According to r2SCAN, chervetite (lead(II) pyrovanadate) has a computed band gap of 3.15 eV.
At the HSE06 level, Nd2MgSiO6 in R-3 (remark: 4f levels left out) shows a computed band gap of 5.84 eV.
At the HSE06 level, C10H12N2OS2 in P-1 shows a computed band gap of 3.10 eV.
According to HSE06, ilmenite lithium metaniobate has a computed band gap of 5.61 eV. When LiNbO3 (trigonal, R3c) is measured, the band gap is 4.0 eV.
At the HSE06 level, BaLaCuSe3 in Pnma, No. 62 shows a computed band gap of 1.66 eV.
According to HSE06, La2Ni4SbP3 in P-4m2, No. 115 has a computed band gap of 0.00 eV.
According to HSE06, a random alloy of CuAl0.375Ga0.625Te2 in I-42d has a computed band gap of 1.62 eV.
According to r2SCAN, Cs2CmNb2O7 in Cmcm, No. 63 has a computed band gap of 0.00 eV.
According to r2SCAN, HfTiSe4 in P21 has a computed band gap of 0.32 eV.
At the HSE06 level, VWTe4 in Cm, No. 8 shows a computed band gap of 0.00 eV.
According to HSE06, Au4Si(110) surface in C2221, No. 20 (slab thickness = 14.0 Å) has a computed band gap of 0.00 eV.
According to r²SCAN+U, Cu3VO3 in P-3, No. 147 has a computed band gap of 0.00 eV.
At the HSE06 level, Zr2WSi2(100) surface in P4/mbm, No. 127 (slab thickness = 6.7 Å) shows a computed band gap of 0.00 eV.
At the r²SCAN+rVV10 level, SrZn2Sb2 in Pnma, No. 62 shows a computed band gap of 0.37 eV. Experiment gives SrZn2Sb2 (P-3m1) a band gap of 0.27 eV (polycrystal, thermal gap from the Seebeck maximum).
At the r2SCAN level, TiNbCo2 in P4/mmm, No. 123 shows a computed band gap of 0.00 eV.
At the PBEsol level, TiV2NbO8 in P2/m, No. 10 (at a pressure of 7.5 GPa) shows a computed band gap of 0.00 eV.
At the HSE06 level, CoAlO3 in R-3, No. 148 shows a computed band gap of 4.47 eV.
At the HSE06 level, AgBS2(001) surface in C2/c, No. 15 (slab thickness = 4.6 Å) shows a computed band gap of 3.82 eV.
At the SCAN level, YSH in P-6m2, No. 187 shows a computed band gap of 2.18 eV.
At the HISS level, Sr8RuIr3 in Pm-3m, No. 221 (under uniaxial strain of -1% in the [111] direction) shows a computed band gap of 0.00 eV.
According to optB88-vdW, ottemannite ditin trisulfide has a computed band gap of 0.56 eV. In the lab, it shows a band gap of 1.1 eV (single crystal, XPS and inverse photoemission).
According to DD-PBE0, KYIn2Cl6 in R3 (R3 order with 40% unlike pairs) (remark: doubtful: a label or description may not fit the structure that was computed) has a computed band gap of 4.92 eV.
At the HSE06 level, BaPd6O12 in C2/m shows a computed band gap of 0.00 eV.
At the HSE06 level, anatase titanium(IV) oxide shows a computed band gap of 3.64 eV. When it is measured, the band gap is 3.2 eV (anatase).